A15 Nb3Au
functional: r2SCAN+rVV10
V/N: 17.6 Å3/atom
experimental value: volume = 17.73 Å³/atom (diffraction)

RbTlPtF6 (P312)
functional: r2SCAN
V/N: 20.8 Å3/atom

Y4SiGeS2 (Cmmm)
functional: PBEsol
V/N: 22.3 Å3/atom

Co (Fm-3m)
functional: r2SCAN
V/N: 10.8 Å3/atom
experimental value: volume = 11.13 Å³/atom (diffraction)

caesium manganese bromide (CsMnBr3) (P63/mmc), +1% isotropic strain within the (0001) plane
functional: PBEsol
remark: not the ground state
V/N: 32.1 Å3/atom
experimental value: unstrained CsMnBr3 (P63/mmc): volume = 32.76 Å³/atom (diffraction)

olivine MgMnGeO4
functional: r2SCAN+U
V/N: 11.6 Å3/atom

Ga2TeSe (R3m)
functional: HSE06+D3
V/N: 26.1 Å3/atom

Zr4Cu (I4/mmm)
functional: PBEsol
V/N: 20.0 Å3/atom